DFT results

- Ag$_{7}$In$_{2}$Sn$_{2}$ in #12: r2SCAN meta-GGA resistivity × MFP, worst axis 16.1 ×10⁻¹⁶ Ω m²
- TaCrW$_{2}$C$_{3}$ in #160, at 9 GPa: r2SCAN meta-GGA lattice parameter a 3.017 Å, unit cell dimension c 28.42 Å, volumetric mass density 14.15 g cm⁻³, avg. NN distance r$_{NN}$ 2.075 Å, min. C–1NN distance 1.914 Å, longest center-to-vertex distance in the C coordination polyhedron 2.256 Å
- Rb$_{2}$PuCl$_{6}$ in #186: HSE06 hybrid DFT computed E$_{g}$^dir 2.78 eV
- CaMgZn$_{17}$ in #160: r2SCAN meta-GGA unscreened intraband plasma energy 5.15 eV, lowest bare plasma energy over all polarisations 5.07 eV, lowest bulk plasmon energy 11.91 eV, localised surface plasmon Q factor (−ε$_{1}$/ε$_{2}$) for 633 nm light 0.55, solar absorptance at zero transmittance 23 %, daylight transmittance of a 10 nm film 11 %
- K$_{3}$Y$_{2}$NpTe$_{6}$ in #12: r²SCAN+rVV10 potassium 3p occupation number per atom 6.0, occupied K 3p band center relative to the valence band maximum -14.27 eV, yttrium 4d occupation number per atom 1.8, neptunium 6d occupation number per atom 1.9, neptunium 5f occupation number per atom 4.2, occupied Np 5f band center relative to the valence band maximum -0.56 eV
- In$_{6}$Se$_{7}$ in #11, at 300 K: r²SCAN+rVV10 median heat-carrier speed in the least thermally conductive direction 1.2 km/s, median lifetime of heat-carrying phonons along the direction of lowest thermal conductivity 14 ps
- Bi4V2O11 in Cm: r2SCAN meta-GGA (remark: signs depend on the cell's orientation) piezoelectric coefficient d$_{31}$ 4.6 pC/N, piezoelectric coefficient d$_{32}$ -4.3 pC/N, piezoelectric coefficient d$_{33}$ 34.6 pC/N, piezoelectric coefficient d$_{35}$ -38.5 pC/N
- Ag$_{6}$BiF$_{12}$ in #2, (010) surface, top layer a half layer of F, then Ag, a half layer of F and Ag: r2SCAN meta-GGA site-projected magnetic moment of the outermost Ag atoms 0.49 μB
- ordered Ba$_{0.25}$Ca$_{0.75}$Se in #194: r²SCAN+rVV10 bulk-to-shear modulus ratio 1.57, speed of sound (longitudinal) 4.64 km/s, v$_{t}$ 2.72 km/s, mean acoustic wave velocity 3.02 km/s, Debye temperature θ$_{D}$ 296 K, minimum lattice contribution to the thermal conductivity 0.61 W m-1 K-1
- Bi$_{2}$NiTiO$_{6}$ in #146, (11-20) surface, top layer O, then O and O, from the bulk band edges: HSE06 hybrid DFT VBM depth below vacuum 6.4 eV
- Y$_{2}$Hf$_{2}$N$_{3}$ in #12, (31-1) surface, top layer Hf, then Y$_{2}$N$_{3}$: r2SCAN meta-GGA outward relaxation of surface Hf atoms relative to the slab center -0.15 Å
- Sn$_{5}$Te$_{7}$ in #164: rev-vdW-DF2 density of states within about 0.4 eV of the Fermi energy 0.560 states/eV per atom
- AgCu$_{5}$ in #65, (100) surface, 10.9 Å film: HSE06 hybrid DFT vacuum work function 4.3 eV
- V$_{5}$FeIr$_{4}$ in #123: r2SCAN meta-GGA unscreened intraband plasma energy 5.16 eV, lowest bare plasma energy over all polarisations 3.11 eV, lowest bulk plasmon energy 12.61 eV, solar absorptance at zero transmittance 37 %, daylight transmittance of a 10 nm film 13 %, hyperbolic window width 0.00 eV
- Pd$_{2}$Se$_{3}$ in #167: r2SCAN meta-GGA ΔE$_{f}$ -0.3 eV/atom
- LaScNi$_{2}$Ga$_{2}$ in #164, (10-10) surface, top layer NiGa, then NiGa: r2SCAN meta-GGA vacuum work function 4.3 eV
- ZrCo$_{4}$Ge$_{6}$ in #121: r2SCAN meta-GGA DOS at the Fermi level 0.44 per eV per atom
- NaAc$_{2}$PaSe$_{6}$ in #146: r²SCAN+rVV10 volume per atom 32 Å³ per atom
- ScHfRu$_{2}$ in #71: HSE06 hybrid DFT volume per atom 16 Å³ per atom
- U$_{4}$Te$_{3}$O$_{4}$ in #139, +1.5% uniaxial strain along [001]: HSE06 hybrid DFT (remark: doubtful) density of states within about 0.4 eV of the Fermi energy 0.472 states/eV per atom, electron spin polarization in an energy window around E$_{F}$ 97.04 %
- ScZrSb2 in R-3m: r²SCAN+rVV10 (remark: metallic, and in good metals electrons carry most of the heat) bulk-to-shear modulus ratio 1.91, speed of sound (longitudinal) 4.78 km/s, v$_{t}$ 2.65 km/s, mean acoustic wave velocity 2.95 km/s, Debye temperature θ$_{D}$ 302 K, minimum lattice contribution to the thermal conductivity 0.66 W m-1 K-1
- ZB indium phosphide, pair made of tin incorporated on the indium sublattice and nitrogen incorporated on the phosphorus sublattice: r2SCAN meta-GGA (+/0) CTL above the VBM 1.00 eV
- gamma-germanium telluride: DFT (PBEsol) volume per atom 26 Å³ per atom [lab value: GeTe (Fm-3m): volume 27.27 Å³/atom (diffraction)]
- Rb3K4NaBr8 in R-3m: r²SCAN+rVV10 in-plane (ab) hole effective mass 3.1 m0, c-axis hole effective mass 3.1 m0
- BiSc$_{4}$Te$_{3}$ in #139: r²SCAN+rVV10 volume-specific absorption cross-section σ$_{abs}$/V of a small sphere in H₂O (400–700 nm) 14 μm²/μm³, volume-specific absorption cross-section σ$_{abs}$/V of a small sphere in H₂O (700–1350 nm) 16 μm²/μm³
- Tl$_{4}$PuSe$_{4}$ in #12: r²SCAN+rVV10 distance to the convex hull 0.0 meV atom⁻¹, E$_{coh}$ 3.52 eV/atom, volumetric mass density 8.45 g cm⁻³, formation enthalpy with spin-orbit coupling -0.819 eV/atom
- silver metavanadate (AgVO$_{3}$) in #167: DFT (PBEsol) volumetric mass density 6.642 g cm⁻³, avg. NN distance r$_{NN}$ 1.973 Å, lattice parameter a 5.233 Å, unit cell dimension c 13.08 Å, V-site bond length averaged over the 6 nearest neighbours 1.887 Å [lab value: AgVO3 (orthorhombic): density 5200 kg/m³, or 5.2 g/cm³]
- MoSiP$_{3}$O$_{11}$ in #167: r²SCAN+U mean Mo Bader volume 12.7 Å^3, mean Si Bader volume 2.7 Å^3, mean P Bader volume 2.8 Å^3, mean O Bader volume 16.4 Å^3
- Cr$_{3}$Si$_{4}$ in #139, (110) surface, 8.5 Å film: DFT (PBEsol) surface energy per unit area 2.1 J/m²
- rhombohedral BiAlO$_{3}$, chromium incorporated on the aluminum sublattice, 1 in 8: PBEsol+DMFT largest local d moment surviving at long times in the paramagnet 2.904 μB, instantaneous d-shell moment (maximum over sites) 3.041 μB
- NaOsF$_{8}$ in #129: r2SCAN meta-GGA distance to the convex hull 0.0 meV atom⁻¹, E$_{coh}$ 3.61 eV/atom, volumetric mass density 4.99 g cm⁻³, formation enthalpy with spin-orbit coupling -1.990 eV/atom
- LaAgSbH in #129: r2SCAN meta-GGA computed band gap 0.0 eV